Values from experiment

CaFeSi2O6 (C2/c, Z = 4, 298 K, diffraction) by measurement -> unit cell volume 450.8 Å³, or 11.27 Å³ per atom
CrSe (B8, P63/mmc, 4 atoms per cell) by measurement -> unit cell volume 70.1 Å³, or 17.53 Å³ per atom
Sb2Te3 (Bi2Te3 type, R-3m, hexagonal axes, Z = 3) by measurement -> unit cell volume 479.3 Å³, or 31.96 Å³ per atom
LaRu4Sb12 (filled skutterudite, Im-3, Z = 2, Sb flux grown) by measurement -> unit cell volume 797.6 Å³, or 23.46 Å³ per atom
AuV3 (A15, Pm-3n, 8 atoms per cell) by measurement -> unit cell volume 116.4 Å³, or 14.55 Å³ per atom
BH5NCl (Cmc21, 32 atoms per cell, 150 K, diffraction) by measurement -> unit cell volume 329.3 Å³, or 10.29 Å³ per atom
CaWO4 (scheelite, I41/a, Z = 4, single crystal) by measurement -> unit cell volume 312.3 Å³, or 13.01 Å³ per atom
SmCuO2 (R-3m, hexagonal axes, 12 atoms per cell, diffraction) by measurement -> unit cell volume 198.1 Å³, or 16.51 Å³ per atom
YInAu2 (Fm-3m, 16 atoms per cell) by measurement -> unit cell volume 327.5 Å³, or 20.47 Å³ per atom
Ag2NiO2 (layered rhombohedral, R-3m, hexagonal axes, 15 atoms per cell, powder, X-ray diffraction) by measurement -> unit cell volume 177.4 Å³, or 11.82 Å³ per atom
AlSb (zincblende, F-43m, Z = 4, 300 K) by measurement -> unit cell volume 230.7 Å³, or 28.84 Å³ per atom
NaAl11O17 (beta alumina, P63/mmc, 58 atoms per cell, nominal formula, Na-rich in practice) by measurement -> unit cell volume 609.7 Å³, or 10.51 Å³ per atom
KTaO3 (cubic perovskite, Pm-3m, Z = 1) by measurement -> unit cell volume 63.47 Å³, or 12.69 Å³ per atom
TbCrO4 (I41/amd, Z = 4, diffraction) by measurement -> unit cell volume 322.5 Å³, or 13.44 Å³ per atom
Al2ZnSe4 (I-4, Z = 2, diffraction) by measurement -> unit cell volume 330.1 Å³, or 23.58 Å³ per atom
NaB9H10C (Pna21, 84 atoms per cell, 298 K, diffraction) by measurement -> unit cell volume 831.1 Å³, or 9.89 Å³ per atom
TlMnCl3 (G0, cubic perovskite, Pm-3m, 5 atoms per cell, 297 K) by measurement -> unit cell volume 126.9 Å³, or 25.38 Å³ per atom
C6H8N3O5 (P-1, Z = 2, 293 K, diffraction) by measurement -> unit cell volume 388.4 Å³, or 8.83 Å³ per atom
Cs2NaFeC6N6 (P21/c, 32 atoms per cell, diffraction) by measurement -> unit cell volume 634.6 Å³, or 19.83 Å³ per atom
CO (cubic, molecular centres on fcc lattice, P213, 8 atoms per cell, below 62 K) by measurement -> unit cell volume 178.5 Å³, or 22.31 Å³ per atom
LiCu2BP2H2O10 (P212121, 72 atoms per cell, 296 K, diffraction) by measurement -> unit cell volume 737.2 Å³, or 10.24 Å³ per atom
Mo3N2Cl11 (Pca21, Z = 4, diffraction) by measurement -> unit cell volume 1674 Å³, or 26.15 Å³ per atom
RhSn (cubic chiral B20 (FeSi type), P213, Z = 4) by measurement -> unit cell volume 135.3 Å³, or 16.92 Å³ per atom
GdP4H4NO12 (C2/c, Z = 4, 293 K, diffraction) by measurement -> unit cell volume 975.7 Å³, or 11.09 Å³ per atom
C9H7I2Mo (P-1, 38 atoms per cell, 291 K, diffraction) by measurement -> unit cell volume 515.5 Å³, or 13.57 Å³ per atom
HoClO (P4/nmm, Z = 2, diffraction) by measurement -> unit cell volume 100.1 Å³, or 16.68 Å³ per atom
N2 (α, cubic, Pa-3, Z = 4) by measurement -> unit cell volume 182.3 Å³, or 22.79 Å³ per atom
PdF3 (PdF3 type, R-3c, hexagonal axes, Z = 6) by measurement -> unit cell volume 306.8 Å³, or 12.78 Å³ per atom
CsLiH4SO5 (Cm, Z = 2, diffraction) by measurement -> unit cell volume 308.2 Å³, or 12.84 Å³ per atom
Nb3AgO8 (Ibam, Z = 4, diffraction) by measurement -> unit cell volume 535.9 Å³, or 11.16 Å³ per atom
HC2I (Pba2, 48 atoms per cell, 223 K, diffraction) by measurement -> unit cell volume 885 Å³, or 18.44 Å³ per atom
MoTe2 (orthorhombic Td, Pmn21, Z = 4) by measurement -> unit cell volume 305.8 Å³, or 25.48 Å³ per atom